{"formula": "Ba3PrRhO6", "sg": "R-3c", "xc": "DFT (r2SCAN)", "volume [Å³/atom]": 16.7}
{"formula": "GaAsO3", "sg": "R3m", "xc": "DFT (r2SCAN)", "volume [Å³/atom]": 12.5}
{"formula": "Ti2AsS2", "sg": "C2/m", "xc": "rVV10", "volume [Å³/atom]": 19.2}
{"formula": "ordered CaAl1.5Ga2.5", "sg": "P2", "xc": "DFT-PBEsol", "volume [Å³/atom]": 20.0}
{"formula": "LaZnAl", "sg": "P4/nmm", "xc": "PET-OMAD-S (machine-learned potential)", "volume [Å³/atom]": 22.0}
{"formula": "PuOs2Ge2", "sg": "I4/mmm", "xc": "hybrid DFT (HSE06)", "volume [Å³/atom]": 18.1}
{"formula": "LaRuIn4", "sg": "Pmma", "xc": "DFT (r2SCAN)", "volume [Å³/atom]": 23.6}
{"formula": "SrLaNi2Sn4", "sg": "Amm2", "xc": "DFT (r2SCAN)", "volume [Å³/atom]": 23.9}
{"formula": "Pu2O2S", "sg": "P-3m1", "case": "+1.6% [0001] uniaxial strain", "experiment": "unstrained Pu2O2S (P-3m1): volume = 18.13 Å³/atom (diffraction)", "xc": "MACE-MPA-0 (machine-learned potential)", "volume [Å³/atom]": 17.5}
{"formula": "Pd", "case": "-0.8% [111] uniaxial strain", "experiment": "unstrained Pd (Fm-3m): volume = 14.71 Å³/atom (diffraction)", "xc": "r2SCAN-L", "volume [Å³/atom]": 15.2}
{"formula": "RuAsSe", "sg": "P21/c", "xc": "DFT (r2SCAN)", "volume [Å³/atom]": 17.7}
{"formula": "ordered SrMg0.25Zn0.75", "sg": "P4/mmm", "xc": "DFT (r2SCAN)", "volume [Å³/atom]": 31.1}